- Ni3Na2O5 [P-1, No. 2]: r2SCAN+U mean Bader charge (Na) 0.86 e, mean Bader charge (Ni) 1.36 e, mean Bader charge (O) -1.16 e
- Heusler InNi2Sc: r2SCAN (remark: without LO-TO splitting) highest zone-center phonon 248 cm-1
- AlBiTeO6 [P-31c, No. 163], temperature: 600 K: r2SCAN lattice thermal conductivity within one 100 nm grain (a) 3.1 W/(m K), lattice thermal conductivity within one 100 nm grain (b) 3.1 W/(m K), lattice thermal conductivity within one 100 nm grain (c) 2.2 W/(m K)
- MgLa2GeO6 [R-3, No. 148], Zr_La: HSE06 transition level above valence band (-2/-3) 5.87 eV, transition level below conduction band (-2/-3) 0.12 eV
- BiLiSr [P-6m2, No. 187]: PBEsol formation energy -0.77 eV/atom
- AlMnCu2 Heusler alloy: r2SCAN log moment slope with log volume 0.46, hydrostatic bulk modulus 131 GPa [lab value: bulk modulus = 109.9 GPa (300 K, from the elastic constants measured by Michelutti et al.)]
- AgCeP4O12 [P2_1/c, No. 14]: r2SCAN+U shifted to the HSE06 gap onset of direct absorption at 1 per μm 6.33 eV, calculated onset above band gap 2.02 eV, onset of direct absorption at 10 per μm 8.73 eV, direct absorption at 589 nm 0.00 per μm, efficiency of an ideal solar cell 0.5 μm thick by direct absorption 0.0 %
- InAuSr [Pnma, No. 62]: PBEsol volume 25.5 Å³/atom
- Ga2Zr5Si2 [Cmce, No. 64]: r2SCAN interband ε2 (3 eV) 15, interband ε2 (5 eV) 8.9
- NiGaCr4Se8 [F-43m], at 600 K: r2SCAN median free path (heat carriers) 42 nm, median speed (heat carriers) 2.4 km/s, median lifetime (heat carriers) 15 ps
- ordered Hg0.5Zn0.5Te [Pmn2_1, No. 31], mobile electrons: HSE06 + SOC highest power factor over relaxation time (with a coefficient of at least 100 microvolt per K, 900 K) 5.1 ×10¹⁰ W/(m K² s)
- CuZnSe2O6 [P2_1/c, No. 14]: r2SCAN elastic constant (C46) 2.2 GPa
- Bi3Ag2NaSe6 [C2/m, No. 12]: r2SCAN+rVV10 nearest neighbours (Ag–Se) 2.85 Å, nearest neighbours (Bi–Se) 2.90 Å, nearest neighbours (Na–Se) 2.93 Å
- NiPtAl2 [P4/mmm]: r2SCAN mean Bader basin volume (Ni) 17.6 Å³, mean Bader basin volume (Pt) 23.5 Å³, mean Bader basin volume (Al) 5.6 Å³
- BaCaAu4 [P6/mmm]: r2SCAN (remark: metallic, and in good metals electrons carry most of the heat) bulk over shear modulus 3.39, longitudinal sound speed 2.85 km/s, transverse sound speed 1.31 km/s, mean sound speed 1.48 km/s, Debye temperature 149 K, minimum lattice thermal conductivity 0.35 W/(m K)
- Sr3P [R-3m, No. 166]: r2SCAN+rVV10 formation energy -0.74 eV/atom